First-principles data

crystal, symmetry, case, method, remark, result, experiment
As14Ba3, "P2_1/c, No. 14", "Si_As, crystallographic site 4e at (0.34, 0.72, 0.72), synthesis conditions most favoring the defect", r²SCAN+rVV10 with HSE06 band edges, further charges may be stable, formation energy in the +1 charge state with the Fermi level at the valence band maximum 0.72 eV; formation energy in the -1 charge state with the Fermi level at the valence band maximum 1.70 eV, -
Ba4GeSi, R-3m, -, r²SCAN, -, ∂Eg/∂p -37.7 meV/GPa; calculated band gap volume deformation potential 0.84 eV; calculated rate of change of the minimum vertical gap with the natural logarithm of volume 0.84 eV; B 22.3 GPa, -
NiO4Se, "Pmn2_1, No. 31", -, r²SCAN+U, -, E_hull 56 meV atom⁻¹; mass per unit volume 4.89 g/cm³, "NiO4Se (NiSO4 type, Cmcm): density = 4.808 g/cm³ (298 K, X-ray density, X-ray powder diffraction)"
LaRuPdSi2, I-4m2, -, r²SCAN, -, Pd 4d electron count per atom (filled states) 9.1; centroid of the occupied Pd 4d PDOS (EF = 0) -4.47 eV; Si 3p electron count per atom (filled states) 2.7; centroid of the occupied Si 3p PDOS (EF = 0) -3.62 eV, -
GaTe3Y4, "Cmmm, No. 65", -, r²SCAN+rVV10, -, reflectance (λ = 450 nm) 28 %; reflectance (λ = 550 nm) 29 %; reflectance (λ = 633 nm) 32 %; reflectance (λ = 650 nm) 34 %, -
ThOSe, P4/nmm, on the r2SCAN structure, HISS, -, calculated band gap Eg 2.01 eV, "band gap = 1.65 eV (single crystal, single-crystal optical absorption)"
Ni4Al, I4/m, -, PET-OMat-S (machine-learned potential), -, average volume per atom 11.2 Å³ per atom, -
AlInSb2, "I-42d, No. 122", "Mg_In, at the chemical potential limit most favorable to the defect", r²SCAN+rVV10 with HSE06 band edges, -, formation energy in the 0 charge state with the Fermi level at the valence band maximum 0.76 eV; formation energy in the -1 charge state with the Fermi level at the valence band maximum 0.78 eV, -